With HSE06, we obtain for C14H17NO2S3 (No. 2) a calculated lowest direct bandgap of 3.84 eV and a calculated band gap with SOC of 3.77 eV.
Calculations on Co on the Sc site in CuScSb2S5 (No. 36) with r2SCAN+rVV10 with HSE06 band edges yield a zero-phonon line for electron capture in charge state +1 of 1.30 eV, a relaxation energy for electron capture in charge state +1 of 0.18 eV, a mean phonon energy of the q → q − 1 electron-capture transition with q = +1 of 25 meV, a Huang–Rhys factor S (lower bound, electron capture, q = +1) of 7.1, a classical barrier for electron capture by multiphonon emission at a center of charge +1 of 1.80 eV and an Eem (radiative e⁻ capture, initial charge +1) of 1.12 eV.
With DD-RSH-CAM, we obtain for interstitial C in HfO2 (P42/nmc) an E(0/+1) - E_VBM of 4.74 eV and a donor ionization energy (0/+1) of 2.65 eV.
Calculations on Ba2CaS3 (No. 164) with HSE06 yield a calculated lowest direct bandgap of 3.39 eV and a calculated band gap with SOC of 3.00 eV.
With HSE06+BSE, we obtain for C3IN (No. 11) (at 6 GPa) a binding energy E_bind of the lowest momentum-direct exciton of 0.775 eV and a 589 nm refractive index with excitonic contributions included of 2.534.
With HSE06 + SOC, we obtain for SrIrP (No. 198) an intrinsic thermopower at room temperature of 4 uV/K, an intrinsic thermopower at 600 K of 8 uV/K and an intrinsic thermopower at 900 K of 11 uV/K.
With r2SCAN+rVV10, we obtain for the ZnS(110) [F-43m]/AlP(110) [F-43m] interface a valence band offset Ev(ZnS) − Ev(AlP) of -0.51 eV.
With r2SCAN, we obtain for RbBe2F5 (No. 5) an energy separation between the two highest valence bands of 0.03 eV.
With r2SCAN, we obtain for Ba2PbB6O12 (No. 167) an electron effective mass m* of 1.50 mₑ.
With r2SCAN shifted to the HSE06 gap, we obtain for AgIrF6 (No. 12) a refractive index n in the crystallographic c direction at λ = 589 nm of 1.24, a refractive index nb at 589 nm of 0.83 and a refractive index n at 589 nm for polarisation normal to (100) of 2.63.
In experiments on Tl4CdI6 (P4/mnc), a = 9.222, c = 9.603 Å (diffraction). Calculations on Tl4CdI6 (No. 128) with PBE yield a lattice parameter along the a axis of 9.484 angstrom and a c of 9.931 angstrom.
Calculations on Pt substituting for Co in CoNi2Zn (I4/mmm) (1 in 8) with MACE-MPA-0 (machine-learned potential) yield a ΔE_sub of -0.56 eV.
Calculations on BeFeS2 (No. 160) with r2SCAN yield an E_f of -0.80 eV per atom.
Calculations on Bi3Se4 (No. 65) with r2SCAN+rVV10 yield a plasma energy ħω_p of 4.84 eV, an rms Fermi velocity ⟨v_F²⟩^(1/2) of 8.36 ×10⁵ m/s, a product of resistivity and mean free path of 19.3 ×10⁻¹⁶ Ω m², a smallest intraband plasma frequency of 4.37 eV, a highest plasma frequency ωp in any direction of 5.10 eV and a figure of merit ρλ along the optimal transport axis of 18.1 ×10⁻¹⁶ Ω m².
Calculations on Ge4S2SeTe (Cm) with LDA yield a mean atomic volume of 21.5 Å3/atom.
Calculations on RuGa2 (No. 70) ((001)-plane biaxial strain: +1.5%) with SCAN+rVV10 yield a mean atomic volume of 14.0 Å3/atom.